DFT results

Formula; Space group; Method; Remark; Result; experiment
Sr2Pd6BP; R-3m; r2SCAN; -; "energy above hull 42 meV/atom; cohesive energy 4.45 eV/atom; states at Fermi level 0.47 per eV per atom; unenhanced Sommerfeld coefficient 11.0 mJ/(mol K²); density 7.91 g/cm³"; -
PrPtSb; P6_3mc; r2SCAN; 4f levels left out; "energy above hull 11 meV/atom; states at Fermi level 0.26 per eV per atom; unenhanced Sommerfeld coefficient 1.80 mJ/(mol K²); density 10.2 g/cm³; formation energy with spin-orbit coupling -1.239 eV/atom"; -
Sr2Zn3Ga; Fmmm; r2SCAN; -; "energy above hull 5 meV/atom; cohesive energy 2.14 eV/atom; states at Fermi level 0.64 per eV per atom; unenhanced Sommerfeld coefficient 9.12 mJ/(mol K²); density 4.87 g/cm³"; -
V5W2Ir; I4/mmm; r2SCAN; -; "energy above hull 31 meV/atom; cohesive energy 6.10 eV/atom; states at Fermi level 0.41 per eV per atom; unenhanced Sommerfeld coefficient 7.76 mJ/(mol K²); density 12.19 g/cm³; formation energy with spin-orbit coupling -0.289 eV/atom"; -
monoclinic tungsten diphosphide (WP2); -; r2SCAN; -; "energy above hull 36 meV/atom; cohesive energy 5.30 eV/atom; states at Fermi level 0.25 per eV per atom; unenhanced Sommerfeld coefficient 1.77 mJ/(mol K²); density 9.25 g/cm³; formation energy with spin-orbit coupling -0.363 eV/atom"; "density = 9.3 g/cm³ (α); WP2 (Cmc21): Sommerfeld coefficient = 1.5 mJ/(mol K²) (at low temperatures, by heat capacity, on single crystals)"
W2RhPt; Pmm2; r2SCAN; -; "energy above hull 14 meV/atom; cohesive energy 6.98 eV/atom; states at Fermi level 0.47 per eV per atom; unenhanced Sommerfeld coefficient 4.40 mJ/(mol K²); density 18.53 g/cm³; formation energy with spin-orbit coupling -0.203 eV/atom"; -
La2Au4GaAl3; P-4m2; r2SCAN; -; "energy above hull 8 meV/atom; cohesive energy 4.33 eV/atom; states at Fermi level 0.52 per eV per atom; unenhanced Sommerfeld coefficient 12.4 mJ/(mol K²); density 9.71 g/cm³; formation energy with spin-orbit coupling -0.842 eV/atom"; -
Ba2InGeTe5; Cmc2_1; r2SCAN+rVV10; -; "energy above hull 75 meV/atom; cohesive energy 3.68 eV/atom; states at Fermi level 0.36 per eV per atom; unenhanced Sommerfeld coefficient 7.56 mJ/(mol K²); density 5.78 g/cm³; formation energy with spin-orbit coupling -1.046 eV/atom"; -
TaRhAu2; I-4m2; r2SCAN; -; "energy above hull 78 meV/atom; cohesive energy 5.28 eV/atom; states at Fermi level 0.53 per eV per atom; unenhanced Sommerfeld coefficient 4.96 mJ/(mol K²); density 17.46 g/cm³; formation energy with spin-orbit coupling -0.253 eV/atom"; -
Y2ZnIn2; C2/m; r2SCAN; -; "energy above hull 33 meV/atom; cohesive energy 3.47 eV/atom; states at Fermi level 0.44 per eV per atom; unenhanced Sommerfeld coefficient 5.20 mJ/(mol K²); density 6.35 g/cm³"; -
VFe6Ge; P4/mmm; r2SCAN; -; "energy above hull 48 meV/atom; cohesive energy 4.64 eV/atom; states at Fermi level 0.78 per eV per atom; unenhanced Sommerfeld coefficient 14.80 mJ/(mol K²); density 7.92 g/cm³"; -
La5Au3; P63/mcm; r2SCAN; -; "energy above hull 41 meV/atom; cohesive energy 4.40 eV/atom; states at Fermi level 0.96 per eV per atom; unenhanced Sommerfeld coefficient 18.16 mJ/(mol K²); density 8.85 g/cm³; formation energy with spin-orbit coupling -0.685 eV/atom"; -